HSE06 gives Ba3Lu4O9 in R32 (-1% biaxial strain in the (0001) plane) a calculated band gap of 4.76 eV. Measurements on unstrained Ba3Lu4O9 (R3) find a band gap of 5.64 eV (powder, diffuse reflectance).

HSE06 gives Cu$_{2}$FeV$_{3}$(PO$_{4}$)$_{6}$ in P1, #1 a calculated band gap of 0.11 eV.

HSE12 gives La$_{6}$Bi$_{3}$PSe$_{2}$ in C2/m, #12 a calculated band gap of 0.00 eV.

HSE06 gives Na$_{2}$FeSe$_{2}$ in Ibam, #72 a calculated band gap of 2.08 eV.

HSE06 gives Rb$_{3}$SrMg$_{2}$Cl$_{9}$ in P$\bar{3}$m1, #164 a calculated band gap of 6.29 eV.

r2SCAN gives SrIrCuZn in R3m, #160 a calculated band gap of 0.00 eV.

GAM predicts that TiNbZn$_{6}$ in P4/mmm, #123 has a calculated band gap of 0.00 eV.

HSE06 predicts that Rb$_{2}$Th(AsO$_{4}$)$_{2}$ in P2$_{1}$/c, #14 has a calculated band gap of 6.16 eV.

HSE06 gives ordered MgZn$_{0.75}$Cd$_{0.25}$In in P$\bar{4}$3m, #215 a calculated band gap of 0.00 eV.

N12 gives Hf$_{4}$TiMo in Amm2, #38 a calculated band gap of 0.00 eV.

HISS gives the CuInS$_{2}$(010) surface in Pna2$_{1}$, #33 (thickness t = 11.6 Å) a calculated band gap of 2.27 eV. Measurements on bulk CuInS2 (I-42d) find a band gap of 1.5 eV (optical absorption and thermoreflectance).

HSE06 predicts that Rb2Au2ZrTe4 in C222 has a calculated band gap of 1.78 eV.